First-principles data

When F6InNaTi [P312] is calculated with HSE06 hybrid DFT, the V/N is 18 A^3/atom.
When CaGa2Si2 [P-3m1] is calculated with r2SCAN meta-GGA, the ΔH_f is -0.3 eV per atom.
We ran r2SCAN meta-GGA on Co6CuP4 [P-6m2] (remark: metallic, and in good metals electrons carry most of the heat) and found that its ratio of bulk modulus to shear modulus is 2.30, its longitudinal sound velocity v_L is 6.91 km s⁻¹, its shear sound velocity is 3.63 km s⁻¹, its mean sound velocity v_m is 4.06 km s⁻¹, its Debye temperature T_D is 545 K and its theoretical minimum κ_L is 1.6 W m⁻¹ K⁻¹.
When the Li–H complex (Li_Zn–H_i) in zinc-blende SeZn [F-43m] is calculated with HSE06 hybrid DFT (remark: shallow levels aren't counted), the maximum stable charge is 0 e and the lowest stable charge state is -2 e.
When n = 3 Ruddlesden–Popper O10Sr4Ti3 (-1% biaxial strain in the (001) plane) is calculated with DFT (PBEsol), the minimum optical phonon frequency ω_min at the Γ point (imaginary modes negative) is 74.15 1/cm, the mean clamped-ion dielectric constant is 5.664, the isotropically averaged refractive index n(λ → ∞) is 2.380 and the double refraction (n_e − n_o) is -0.063. As measured, unstrained O10Sr4Ti3 (I4/mmm) has an electronic permittivity of 4.7 (powder, infrared reflectivity fit).
When C17H18OS2 [Iba2] is calculated with r2SCAN+rVV10, the absolute value of the nuclear quadrupole coupling constant of sulfur is 44.4 MHz and the highest S NQR frequency is 23.5 MHz.
When a 2D sheet of I2S2Zr [C2/m] (1 layer) is calculated with r2SCAN+D3(BJ)-ATM, the cleavage energy is 0.2 J m-2.
We ran r2SCAN meta-GGA on Y2Au3Ga6 [P-62m] and found that its V/N is 20 A^3/atom.